With HSE, we obtain for interstitial Mo in scheelite-type SrMoO4 (space group I41/a) a (2+/1+) double donor level above the valence band of 2.99 eV, a (2+/1+) double donor level below the conduction band of 2.26 eV, a (1+/0) donor level above the valence band of 3.97 eV and a (1+/0) donor level below the conduction band of 1.27 eV. With r2SCAN+rVV10, we obtain for the W$_5$Mo (110) surface (space group Cmmm) an E$_{surf}$ of 4.11 J/m^2. Calculations on BaS$_2$ (space group Immm) (+3.6% (010) biaxial strain, out-of-plane dimension fixed) with r²SCAN yield a lowest optical phonon frequency at Γ (imaginary shown as negative) of 89.05 cm⁻¹. Calculations on Na$_5$AmO$_4$ (space group Immm) with r²SCAN yield a magnetisation μ$_{0M}$ of 0.47 T and a spin polarization ratio at the Fermi level of 95 %. With r2SCAN and r2SCAN+rVV10, we obtain for BaHgS$_2$ (space group Pmc2$_1$) an ε$_{inf}$ of 6.12, a lattice contribution to the static dielectric constant of 8.37, a n of 2.47, a birefringence Δn of 0.039, a R (below E$_g$) of 0.180 and an optical polarizability of 16.7 Å³ per formula unit. With MS2, we obtain for Ti$_3$Al$_5$ (space group Cmmm) a theoretical E$_g$ of 0.00 eV. Calculations on WSTe on PdSe2 with r2SCAN+rVV10 yield an adhesion energy of 16.43 meV Å⁻², a d$_{interlayer}$ of 3.531 Å and an interface dipole Δ of -0.172 eV. With r²SCAN, we obtain for the hexagonal CaAl$_2$O$_4$ (11$\bar{2}$0) surface (Ca$_6$O$_6$-terminated, with O beneath, from the bulk band edges) a surface ionisation energy of 5.63 eV. Calculations on SrVF$_4$ (space group C2/c) with r2SCAN+U yield a pressure derivative of the band gap of 33.7 meV/GPa, a theoretical derivative of the band gap with respect to ln V of -2.31 eV, a theoretical volume deformation potential of the minimum direct band gap of -2.41 eV, a logarithmic volume derivative of the magnetic moment of 0.05 and a bulk modulus −V(∂P/∂V) of 68.5 GPa. Calculations on Cs$_2$S$_5$ (space group P2$_1$2$_1$2$_1$) with r2SCAN+rVV10 yield a m$_e$* of 1.80 mₑ. With r2SCAN+rVV10, we obtain for monoclinic C5H5AgN2O4 (space group C2/c) a volume per atom of 9.9 Å³/atom. Measurements on it find a volume of 10.71 Å³/atom (296 K, diffraction). With r2SCAN+rVV10 and r2SCAN, we obtain for WO(SO4)2 (space group P21/c) a Fröhlich α (electrons) of 7.54, a valence-band Fröhlich constant of 8.09 and an effective longitudinal optical phonon frequency of 66 meV. Calculations on Si on Al's site in AgAlSiSe4 (space group I-4) with HSE yield a (1+/1−) transition level above the valence band of 2.16 eV and a (1+/1−) transition level below the conduction band of 0.78 eV. Calculations on La$_2$Pt$_3$P (space group Fmmm) with r²SCAN yield a σ$_{abs}$/V for a small spherical nanoparticle in water at λ = 400–700 nm of 15 μm²/μm³ and a σ$_{abs}$/V for a small spherical nanoparticle in water at λ = 700–1350 nm of 4.7 μm²/μm³. Calculations on CaWN3 (space group C2/m) with r²SCAN yield an electron effective mass for density of states calculations of 1.8 mₑ, a conduction band effective density of states N$_c$ at room temperature of 5.8e+19 per cm³, an energy separation between the two lowest conduction bands of 1.50 eV, a hole effective mass of 1.2 mₑ, a valence band DOS mass of 2.9 mₑ and a VB effective density of states at room temperature of 1.2e+20 per cm³. Calculations on orthorhombic TiNiSi with r²SCAN yield a 1D u$_{rms}$(Ti) at 298 K of 0.062 Å, a 1D u$_{rms}$(Ni) at 298 K of 0.063 Å and a 1D u$_{rms}$(Si) at 298 K of 0.063 Å.